First-principles data

Q: What does r²SCAN+rVV10 give for LiCeF$_{5}$ (space group I4$_{1}$/a, no. 88)?
A: The volume per atom is 12.4 Å³ per atom.

Task: estimate the r²SCAN+rVV10 result for C$_{14}$H$_{14}$Cl$_{2}$CoN$_{4}$ (space group P2$_{1}$, no. 4).
Answer: volume per atom 10.3 Å³ per atom

Q: What does DFT-PBEsol give for SrNiGe$_{2}$ (space group Cmcm, no. 63) (biaxially strained by -2.4% in the (010) plane)?
A: The volume per atom is 18.8 Å³ per atom.

Q: What does PET-OMat-S (machine-learned potential) give for HfO2 (space group P42/nmc) (+1.6% uniaxial strain along [110])?
A: The volume per atom is 11.4 Å³ per atom.
As measured, unstrained HfO2 (P21/c) has a volume of 11.53 Å³/atom (diffraction).

Q: What does AM05 give for HgIn2Te4 (space group I-42m)?
A: The volume per atom is 35.2 Å³ per atom.
In experiments on HgIn2Te4 (I-4), the volume is 33.81 Å³/atom (diffraction).

Task: estimate the r²SCAN+D3(BJ)-ATM result for Ta$_{5}$Te$_{2}$ (space group I4/mmm, no. 139).
Answer: volume per atom 21.2 Å³ per atom

Task: estimate the DFT (r2SCAN) result for Ta$_{3}$Al$_{3}$B (space group Fd$\bar{3}$m, no. 227).
Answer: volume per atom 15.0 Å³ per atom

Task: estimate the DFT-PBEsol result for Pt$_{4}$Ni$_{3}$ (space group R3, no. 146) (ferromagnetic order).
Answer: volume per atom 13.2 Å³ per atom

Q: What does r²SCAN+U give for orthorhombic PrMnO$_{3}$?
A: The volume per atom is 12.2 Å³ per atom.
Measurements on it find a volume of 12.01 Å³/atom (diffraction).

Q: What does PET-OMat-S+D3(BJ) (machine-learned potential) give for ordered GaSe$_{0.75}$S$_{0.25}$ (space group Pm, no. 6)?
A: The volume per atom is 23.8 Å³ per atom.

Task: estimate the DFT-PBEsol result for MgSi (space group P2$_{1}$/m, no. 11).
Answer: volume per atom 18.9 Å³ per atom

Q: What does r²SCAN+rVV10 give for Cs2RbBAs2 (space group C2/c)?
A: The volume per atom is 36.9 Å³ per atom.

Task: estimate the MS-B86bl result for Co4ZrTaSi4 (space group Cmmm) (-0.8% biaxial strain in the (001) plane).
Answer: volume per atom 12.7 Å³ per atom

Task: estimate the DFT (r2SCAN) result for SrAs$_{2}$P (space group C2/m, no. 12).
Answer: volume per atom 24.5 Å³ per atom

Task: estimate the mBEEF result for Pd$_{2}$AuCuSn$_{4}$ (space group P$\bar{3}$m1, no. 164).
Answer: volume per atom 19.9 Å³ per atom

Task: estimate the r²SCAN+rVV10 result for Hg$_{2}$OsCl$_{8}$ (space group C2/m, no. 12).
Answer: volume per atom 26.9 Å³ per atom

Task: estimate the DFT (LDA) result for C15H10O2 (space group P-1) (at 0.5 GPa).
Answer: volume per atom 8.4 Å³ per atom
Experiment gives C15H10O2 (P-1) at ambient pressure a volume of 9.78 Å³/atom (296 K, diffraction).

Task: estimate the DFT-PBEsol result for La8AgCu2 (space group C2/m).
Answer: volume per atom 28.6 Å³ per atom

Task: estimate the r²SCAN+rVV10 result for Fr$_{5}$BiH$_{2}$ (space group I4/mcm, no. 140).
Answer: volume per atom 44.0 Å³ per atom

Q: What does r²SCAN+rVV10 give for RuSi$_{2}$As$_{4}$ (space group Pbca, no. 61) (spin-unpolarized)?
A: The volume per atom is 18.8 Å³ per atom.

Task: estimate the DFT (r2SCAN) result for Ba2Au4Ga3Al (space group P-4m2).
Answer: volume per atom 22.8 Å³ per atom

Q: What does DFT (r2SCAN) give for CuAs$_{3}$O$_{8}$ (space group C2/m, no. 12)?
A: The volume per atom is 13.2 Å³ per atom.

Q: What does DFT-PBEsol give for Rb2Na2SeTe (space group P4mm)?
A: The volume per atom is 33.2 Å³ per atom.

Task: estimate the r²SCAN+U result for ZnCrF4 (space group Cmmm).
Answer: volume per atom 12.1 Å³ per atom